DFT results

compound, symmetry, case, experiment, method, result
Cu2AgPS4, Pmn21, "substitutional Co on the P site, 1 out of 4", -, r2SCAN, a-axis length 7.611 angstrom; cell length b 6.274 angstrom; cell parameter along the c axis 6.168 angstrom; mean dopant-site bond length (CN = 4) 2.103 angstrom; relative change in volume per atom -0.314 %
CsCl-type PdLu, Pm-3m, -, a = 3.422 Å (diffraction), PBEsol, a-axis length 3.394 angstrom
CrB-type YCo, Cmcm, -, "a = 4.106, b = 10.358, c = 3.906 Å (single-crystal and powder diffraction, on the paper's own axes)", r2SCAN, a-axis length 4.103 angstrom; cell length b 10.15 angstrom; cell parameter along the c axis 3.854 angstrom; density ρ 6.120 g cm⁻³; mean nearest-neighbor separation 2.535 angstrom
VNb2S2Se4, P3m1, -, -, rev-vdW-DF2, a-axis length 3.361 angstrom; cell parameter along the c axis 19.12 angstrom; density ρ 5.473 g cm⁻³; mean nearest-neighbor separation 2.529 angstrom
Al2In3AsSb4, R3m, ε_biax = -1% in the (10-10) plane, -, PBEsol, a-axis length 4.465 angstrom; cell parameter along the c axis 53.83 angstrom; density ρ 5.195 g cm⁻³; mean nearest-neighbor separation 2.661 angstrom; minimum distance from Al to its nearest neighbors 2.445 angstrom; longest Al–neighbour distance in the first coordination sphere 2.702 angstrom
γ′-tetrairon nitride, Pm-3m, -, "a = 3.799 Å (γ, powder, in multiphase product, ammonia at 450 C, X-ray diffraction)", LAK, a-axis length 3.860 angstrom
SnTi3, Pm-3m, -, -, r2SCAN, a-axis length 4.155 angstrom
ZnCdP4, Pc, -, -, r2SCAN, a-axis length 5.112 angstrom; cell length b 5.263 angstrom; cell parameter along the c axis 9.563 angstrom; density ρ 3.896 g cm⁻³; mean nearest-neighbor separation 2.266 angstrom; β (conventional cell) 91.30 degrees
Sn3Zr5, P63/mcm, -, "a = 8.46, c = 5.78 Å (D8_8 type, single crystal, X-ray diffraction)", vdW-DF3-opt2, a-axis length 8.481 angstrom; cell parameter along the c axis 5.757 angstrom
PdNi3GeSi3, R3, -, -, r2SCAN, a-axis length 6.454 angstrom; cell parameter along the c axis 8.209 angstrom
CuNaC2, P4/mmm, ε_biax = +1% in the (110) plane, unstrained CuNaC2 (P4/mmm): a = 3.766 Å (X-ray powder diffraction), r2SCAN, a-axis length 3.737 angstrom; cell parameter along the c axis 4.962 angstrom; density ρ 2.649 g cm⁻³; mean nearest-neighbor separation 1.763 angstrom; minimum distance from C to its nearest neighbors 1.248 angstrom; longest C–neighbour distance in the first coordination sphere 1.248 angstrom
Nb2PtS4Se2, C2/m, ε_biax = +2.4% in the (010) plane, -, r2SCAN+D3(BJ), a-axis length 12.46 angstrom; cell length b 3.289 angstrom; cell parameter along the c axis 10.18 angstrom; density ρ 5.859 g cm⁻³; mean nearest-neighbor separation 2.434 angstrom; minimum distance from S to its nearest neighbors 2.335 angstrom
HgCd4Se2Te3, R3m, external pressure of 4 GPa, -, HSE06, a-axis length 4.412 angstrom; cell parameter along the c axis 53.99 angstrom; density ρ 6.517 g cm⁻³; mean nearest-neighbor separation 2.670 angstrom; minimum distance from Se to its nearest neighbors 2.602 angstrom; longest Se–neighbour distance in the first coordination sphere 2.647 angstrom
IrLi2AgH6, P-3m1, -, -, HSE06, a-axis length 4.781 angstrom; cell parameter along the c axis 5.442 angstrom; density ρ 4.934 g cm⁻³; mean nearest-neighbor separation 1.794 angstrom; minimum distance from Li to its nearest neighbors 2.015 angstrom; longest Li–neighbour distance in the first coordination sphere 2.015 angstrom
Al2CS, P-4m2, -, -, r2SCAN, a-axis length 3.441 angstrom; cell parameter along the c axis 5.124 angstrom; density ρ 2.684 g cm⁻³; mean nearest-neighbor separation 2.066 angstrom
CaPdBN, P4/nmm, -, "a = 3.774, c = 7.609 Å (tetragonal)", r2SCAN, a-axis length 3.751 angstrom; cell parameter along the c axis 7.647 angstrom
Nb10Ti, C2/m, -, -, r2SCAN, a-axis length 13.56 angstrom; cell length b 4.702 angstrom; cell parameter along the c axis 7.126 angstrom
Hf2ScKO6, Imm2, -, -, HSE06, a-axis length 5.850 angstrom; cell length b 7.869 angstrom; cell parameter along the c axis 5.535 angstrom; density ρ 6.999 g cm⁻³; mean nearest-neighbor separation 2.088 angstrom
MgPb3Sn2Te6, C2/m, -, -, HSE06, a-axis length 19.65 angstrom; cell length b 4.505 angstrom; cell parameter along the c axis 9.036 angstrom; density ρ 7.046 g cm⁻³; mean nearest-neighbor separation 3.115 angstrom; β (conventional cell) 103.7 degrees
CaNiN, P42/mmc, -, "a = 3.581, c = 7.01 Å (powder X-ray diffraction)", r2SCAN, a-axis length 3.524 angstrom; cell parameter along the c axis 7.050 angstrom; density ρ 4.277 g cm⁻³; mean nearest-neighbor separation 2.006 angstrom
Co6Ir3MoNb2, Pmmm, ε_biax = -2.4% in the (001) plane, -, PBEsol, a-axis length 3.599 angstrom; cell length b 3.606 angstrom; cell parameter along the c axis 11.31 angstrom; density ρ 13.71 g cm⁻³; mean nearest-neighbor separation 2.538 angstrom; minimum distance from Nb to its nearest neighbors 2.517 angstrom
AlB2-type tantalum diboride, P6/mmm, -, "a = 3.098, c = 3.227 Å", r2SCAN, a-axis length 3.090 angstrom; cell parameter along the c axis 3.306 angstrom
scheelite-type PWO, I41/a, -, "a = 5.44, c = 12.01 Å (tetragonal)", LDA, a-axis length 5.399 angstrom; cell parameter along the c axis 11.668 angstrom
Au2Ta3, I4/mmm, -, -, r2SCAN, a-axis length 3.380 angstrom; cell parameter along the c axis 15.37 angstrom; density ρ 17.72 g cm⁻³; mean nearest-neighbor separation 2.828 angstrom